Computed values

ZnCr2Se2S2 (F-43m); r2SCAN; nearest neighbours (Zn–S): 2.38 Å; nearest neighbours (Zn–Se): 2.39 Å; nearest neighbours (Cr–S): 2.42 Å
barium lead sulfide (BaPb3S4) (Cmmm), +1.6% uniaxial strain parallel to [010]; PBEsol (remark: doubtful); mean electronic relative permittivity: 11.90; long-wavelength refractive index (mean over directions): 3.450
barium lutetium oxide (Ba3Lu4O9) (R32); r2SCAN; volume: 16.2 Å³ per atom [experiment: Ba3Lu4O9 (R3): volume = 16.24 Å³/atom (diffraction)]
Fm-3m Al(100) on Pm-3m Mg3NF3(100); r2SCAN+rVV10 (remark: this method failed a lab check: work of separation); work of separation: 0.91 J/m²
intermetallic Sc4MgPt5 (P4/mmm); r2SCAN; electrons per atom (filled shells, Sc 3d): 1.8; band centre from the Fermi level (filled shells, Sc 3d): -3.11 eV; electrons per atom (filled shells, Pt 5d): 9.1; band centre from the Fermi level (filled shells, Pt 5d): -3.73 eV
CsCl-type RuPu (Pm-3m); r2SCAN; absorption of a small sphere in water (400 to 700 nm): 12 μm²/μm³; absorption of a small sphere in water (700 to 1350 nm): 3.3 μm²/μm³
Mg6Sb2N (Fm-3m); r2SCAN; wavelength (dip in reflectance): 520 nm; reflectance (dip in reflectance): 41 %
NiAsTe (Pmn21); r2SCAN; states at the Fermi level per eV per atom of its element (As 4s): 0.079; states at the Fermi level per eV per atom of its element (As 4p): 0.38; states at the Fermi level per eV per atom of its element (Ni 3d): 0.72; states at the Fermi level per eV per atom of its element (Te 5s): 0.057; states at the Fermi level per eV per atom of its element (Te 5p): 0.39
lutetium germanide (Lu3Ge4) (Cmcm); r2SCAN; elastic constant (C44): 55.6 GPa; elastic constant (C55): 73.3 GPa; elastic constant (C66): 61.3 GPa
intermetallic TiTaVRh (P4mm); r2SCAN; elastic constant (C11): 281 GPa; elastic constant (C12): 147 GPa; elastic constant (C44): 74.2 GPa; elastic constant (C66): 77.9 GPa
ordered In0.5Ga0.5P0.25Sb0.25As0.5 (Pm); PBEsol; lowest optical phonon at the zone centre (negative if imaginary): 49.14 cm⁻¹
Au2CsAsSe4 (I222); r2SCAN+rVV10; calculated band gap: 0.97 eV